Simulation summary

Cs6InAs3 (P21/m); r2SCAN+rVV10; constant-volume heat capacity at 50 K: 172 J/(mol K); constant-volume heat capacity at 100 K: 222 J/(mol K); constant-volume heat capacity at 200 K: 241 J/(mol K); constant-volume heat capacity at 298 K: 246 J/(mol K); constant-volume heat capacity at 600 K: 249 J/(mol K); constant-volume heat capacity at 1000 K: 249 J/(mol K)
Sr3(BO3)As (P63/mmc); r2SCAN; constant-volume heat capacity at 50 K: 45.6 J/(mol K); constant-volume heat capacity at 100 K: 98.4 J/(mol K); constant-volume heat capacity at 200 K: 138.4 J/(mol K); constant-volume heat capacity at 298 K: 156.8 J/(mol K); constant-volume heat capacity at 600 K: 181.6 J/(mol K); constant-volume heat capacity at 1000 K: 192.0 J/(mol K)
Cu6GeNbS8 (P63mc); r2SCAN; constant-volume heat capacity at 50 K: 98 J/(mol K); constant-volume heat capacity at 100 K: 211 J/(mol K); constant-volume heat capacity at 200 K: 323 J/(mol K); constant-volume heat capacity at 298 K: 360 J/(mol K); constant-volume heat capacity at 600 K: 389 J/(mol K); constant-volume heat capacity at 1000 K: 395 J/(mol K)
CsSnS3 (P-1); r2SCAN+rVV10; constant-volume heat capacity at 50 K: 47.0 J/(mol K); constant-volume heat capacity at 100 K: 78.0 J/(mol K); constant-volume heat capacity at 200 K: 105.5 J/(mol K); constant-volume heat capacity at 298 K: 115.0 J/(mol K); constant-volume heat capacity at 600 K: 122.0 J/(mol K); constant-volume heat capacity at 1000 K: 123.5 J/(mol K)
ZnBe3Se4 (P-43m); r2SCAN; constant-volume heat capacity at 50 K: 37.6 J/(mol K); constant-volume heat capacity at 100 K: 86.4 J/(mol K); constant-volume heat capacity at 200 K: 142.4 J/(mol K); constant-volume heat capacity at 298 K: 168.0 J/(mol K); constant-volume heat capacity at 600 K: 190.4 J/(mol K); constant-volume heat capacity at 1000 K: 196.0 J/(mol K)
KTlHgSnTe4 (I222); r2SCAN+rVV10; constant-volume heat capacity at 50 K: 124.8 J/(mol K); constant-volume heat capacity at 100 K: 172.0 J/(mol K); constant-volume heat capacity at 200 K: 191.2 J/(mol K); constant-volume heat capacity at 298 K: 196.0 J/(mol K); constant-volume heat capacity at 600 K: 198.4 J/(mol K); constant-volume heat capacity at 1000 K: 199.2 J/(mol K)
Gd2ZrO5 (Cmcm); r2SCAN; constant-volume heat capacity at 50 K: 28.8 J/(mol K); constant-volume heat capacity at 100 K: 72.8 J/(mol K); constant-volume heat capacity at 200 K: 132.0 J/(mol K); constant-volume heat capacity at 298 K: 160.8 J/(mol K); constant-volume heat capacity at 600 K: 188.0 J/(mol K); constant-volume heat capacity at 1000 K: 195.2 J/(mol K)
CrWO4 (Cmmm); r2SCAN+U; constant-volume heat capacity at 50 K: 10.2 J/(mol K); constant-volume heat capacity at 100 K: 34.8 J/(mol K); constant-volume heat capacity at 200 K: 81.0 J/(mol K); constant-volume heat capacity at 298 K: 107.4 J/(mol K); constant-volume heat capacity at 600 K: 136.2 J/(mol K); constant-volume heat capacity at 1000 K: 144.6 J/(mol K)
lanthanum gallium garnet (La3Ga5O12) (Ia-3d); r2SCAN; constant-volume heat capacity at 50 K: 54 J/(mol K); constant-volume heat capacity at 100 K: 158 J/(mol K); constant-volume heat capacity at 200 K: 314 J/(mol K); constant-volume heat capacity at 298 K: 392 J/(mol K); constant-volume heat capacity at 600 K: 466 J/(mol K); constant-volume heat capacity at 1000 K: 486 J/(mol K)
SrTiGe2O7 (C2); r2SCAN; constant-volume heat capacity at 50 K: 31 J/(mol K); constant-volume heat capacity at 100 K: 85 J/(mol K); constant-volume heat capacity at 200 K: 161 J/(mol K); constant-volume heat capacity at 298 K: 202 J/(mol K); constant-volume heat capacity at 600 K: 251 J/(mol K); constant-volume heat capacity at 1000 K: 265 J/(mol K)
K2Al(SO4)F3 (Pbcn); r2SCAN; constant-volume heat capacity at 50 K: 46 J/(mol K); constant-volume heat capacity at 100 K: 100 J/(mol K); constant-volume heat capacity at 200 K: 164 J/(mol K); constant-volume heat capacity at 298 K: 200 J/(mol K); constant-volume heat capacity at 600 K: 246 J/(mol K); constant-volume heat capacity at 1000 K: 263 J/(mol K)
ZrNiP2 (P4/nmm); r2SCAN; constant-volume heat capacity at 50 K: 14.0 J/(mol K); constant-volume heat capacity at 100 K: 46.0 J/(mol K); constant-volume heat capacity at 200 K: 78.4 J/(mol K); constant-volume heat capacity at 298 K: 89.2 J/(mol K); constant-volume heat capacity at 600 K: 96.8 J/(mol K); constant-volume heat capacity at 1000 K: 98.8 J/(mol K)
AlNb(PO4)2(SO4) (Cc); r2SCAN; constant-volume heat capacity at 50 K: 39 J/(mol K); constant-volume heat capacity at 100 K: 100 J/(mol K); constant-volume heat capacity at 200 K: 201 J/(mol K); constant-volume heat capacity at 298 K: 265 J/(mol K); constant-volume heat capacity at 600 K: 359 J/(mol K); constant-volume heat capacity at 1000 K: 396 J/(mol K)
AgMnSe2 (R3m); r2SCAN; constant-volume heat capacity at 50 K: 46.0 J/(mol K); constant-volume heat capacity at 100 K: 75.6 J/(mol K); constant-volume heat capacity at 200 K: 92.0 J/(mol K); constant-volume heat capacity at 298 K: 96.4 J/(mol K); constant-volume heat capacity at 600 K: 98.8 J/(mol K); constant-volume heat capacity at 1000 K: 99.6 J/(mol K)
FeAsS (P21/c); r2SCAN; constant-volume heat capacity at 50 K: 5.7 J/(mol K); constant-volume heat capacity at 100 K: 25.5 J/(mol K); constant-volume heat capacity at 200 K: 53.1 J/(mol K); constant-volume heat capacity at 298 K: 63.6 J/(mol K); constant-volume heat capacity at 600 K: 71.7 J/(mol K); constant-volume heat capacity at 1000 K: 73.8 J/(mol K); vs experiment: heat capacity = 68.43 J/(mol K) (298.15 K, calorimetry from 5 K to above 600 K)
CuBO2 (I-42d); r2SCAN; constant-volume heat capacity at 50 K: 12.0 J/(mol K); constant-volume heat capacity at 100 K: 26.0 J/(mol K); constant-volume heat capacity at 200 K: 46.8 J/(mol K); constant-volume heat capacity at 298 K: 62.8 J/(mol K); constant-volume heat capacity at 600 K: 86.0 J/(mol K); constant-volume heat capacity at 1000 K: 94.4 J/(mol K)